DFT results

Sc3Pt2 (R-3) by DFT-r2SCAN => mean atomic volume 20.2 Å³/atom
(010)-oriented Y2Au surface (Pnma), 14.7 Å thick by r2SCAN+D3(BJ) => average DOS within approximately ±0.2 eV of the Fermi level 0.989 states/eV per atom
MgCd11Zn12S18Se6 (Cm) by SCAN+rVV10 => theoretical largest gap near EF 0.968 eV, theoretical electronic gap between occupied and empty levels 0.968 eV
Pt2CuSi4 (Cc) by DFT-r2SCAN => intraband plasma frequency 3.00 eV, RMS Fermi velocity 5.00 ×10⁵ m/s, resistivity–mean free path product (ρλ) 30.2 ×10⁻¹⁶ Ω m², lowest plasma frequency ωp 2.58 eV, max. plasma freq. 3.54 eV, ρλ along the most favorable axis 22.5 ×10⁻¹⁶ Ω m²
(110)-oriented Pd5Ag3 surface (Fmmm), 11.4 Å thick by optB88-vdW => average DOS within approximately ±0.2 eV of the Fermi level 0.835 states/eV per atom
LaAgTe2 (P21/c) by r2SCAN+rVV10 => incompressibility 47 GPa
BaNi2Ir (R3m) by DFT-r2SCAN => formation energy from the elements -0.12 eV atom⁻¹
Rb2NiCl6 (Fm-3m) by r2SCAN+U+rVV10 (remark: without LO-TO splitting) => highest optical phonon frequency at Γ 360 cm-1
C5H10N2O5 (C2/c) by r2SCAN+rVV10 shifted to the HSE06 gap => refractive index extrapolated to infinite wavelength 1.58, electronic contribution to the dielectric constant 2.50, refractive index n (λ = 589 nm) 1.59, long-wavelength birefringence 0.211, birefringence value (Δn) at λ = 589 nm 0.220, Abbe's number 61
bilayer with WSSe on top of PdS2 by r2SCAN+rVV10 => interface binding energy 16.7 meV Å⁻², separation between the two sheets 3.33 Å, interfacial dipole shift -0.0252 eV
P2Te4O13 (P21/c) by r2SCAN+rVV10 => P 3p PDOS per atom integrated over occupied states 1.0, occupied P 3p band centre relative to the VBM -5.60 eV, Te 5s PDOS per atom integrated over occupied states 1.5, occupied Te 5s band centre relative to the VBM -8.50 eV, Te 5p PDOS per atom integrated over occupied states 1.8, occupied Te 5p band centre relative to the VBM -5.08 eV
Sr3PdAu2 (Cmmm) by DFT-r2SCAN => Sr 4d projected DOS at the Fermi level (states/eV per Sr atom) 0.70, Pd 4d projected DOS at the Fermi level (states/eV per Pd atom) 0.087, Au 5d projected DOS at the Fermi level (states/eV per Au atom) 0.038
rocksaline MgMoN2, Ca substitutional on Mg, substituted fraction x = 1/8 by DD-r2SCANH => theoretical largest gap near EF 1.110 eV, theoretical electronic gap between occupied and empty levels 1.110 eV
aluminate sodalite Sr4Al6O12S, free holes by HSE06 with spin–orbit coupling (remark: The holes are so heavy that they may hop rather than move in bands, which the calculation assumes) => max. power factor/τ (T = 300 K) 0.76 ×10¹⁰ W/(m K² s), max. power factor/τ (T = 600 K) 0.45 ×10¹⁰ W/(m K² s), max. power factor/τ (T = 900 K) 0.31 ×10¹⁰ W/(m K² s)
Ca3Pt6SiB2 (R-3m) by DFT-r2SCAN => mean Ca Bader volume 12.6 Å³, mean Pt Bader volume 20.9 Å³, mean Si Bader volume 16.2 Å³, mean B Bader volume 6.5 Å³
SmYS2Cl2 (Pmm2) by r2SCAN+rVV10 shifted to the HSE06 gap => refractive index for 589 nm light polarised parallel to the a-axis 2.17, nb(589 nm) 2.29, refractive index along the c axis at 589 nm 2.07
CaCu3Ga2 (P6/mmm) by DFT-r2SCAN => N(EF) 0.36 per eV per atom
RhNb3(PO4)6 (R3), free holes by HSE06 with spin–orbit coupling (remark: The holes are so heavy that they may hop rather than move in bands, which the calculation assumes) => S (600 K, doping 1e+18 cm⁻³) 754 μV K⁻¹, S (600 K, doping 1e+19 cm⁻³) 556 μV K⁻¹, S (600 K, doping 1e+20 cm⁻³) 357 μV K⁻¹
LuScC3N6 (Cm) by DFT-r2SCAN => strong-absorption edge at α = 10 × 10⁴ cm⁻¹ 3.514 eV, spectral reflectance at 589 nm 17.45 %, refractive index n (λ = 589 nm) 2.435, extinction coefficient at 589 nm 0.000, refractive index n (λ = 193 nm) 2.000, extinction coefficient at 193 nm 1.099
SrLaFeO4 (I4mm) by DFT-HSE06 => theoretical band gap 3.59 eV
YbGeI4 (C2/m) by r2SCAN+rVV10 => hole effective mass along b 12 m_0
ordered Mg0.75Hg0.25S (P-43m), under uniaxial strain of -0.75% in the [001] direction by DFT (LDA) => mean atomic volume 22.4 Å³/atom
Li2PdSi (R-3m) by DFT-r2SCAN => density 4.66 g/cm3, E_compound − E_competing phases 38 meV per atom, E_coh per atom 3.49 eV atom⁻¹, DOS at the Fermi level 0.28 per eV per atom
thiospinel zinc thiochromite by revPBE => a 10.097 Å [expt.: a = 9.982 Å (cubic normal spinel, 17 K, synchrotron X-ray powder diffraction)]
Sc2CuAg (P4/mmm) by DFT-r2SCAN => C11 149 GPa, C12 52.6 GPa, C13 74.4 GPa, C33 129 GPa, C44 49.0 GPa, C66 26.7 GPa
Ta5Al3 (C2/m) by DFT-r2SCAN => N(EF) 0.54 per eV per atom
La5Sn3I (P63/mcm) by DFT-r2SCAN => net μ_spin (SOC) 1.98 μB per formula unit
Ra2ZrSnO6 (Fm-3m), -1% biaxial strain in the (001) plane by DFT-PBEsol => static dielectric constant κ 23.2
Sc2HfRu3Ge3 (Amm2) by DFT-r2SCAN => theoretical band gap 0.00 eV
NaMgCuH4 (P21/m) by DFT-r2SCAN => E_above_hull 12 meV per atom, E_coh per atom 2.49 eV atom⁻¹, density 2.53 g/cm3
Er3BeCrS7 (P63) by DFT-r2SCAN => C11 105 GPa, C12 22.1 GPa, C13 36.8 GPa, C33 133 GPa, C44 47.8 GPa
C13H11N3O5 (P21) by r2SCAN+rVV10 => effective electron mass m*e (∥ [101]) 23 m_0, effective mass of electrons along the crystallographic b axis 30 m_0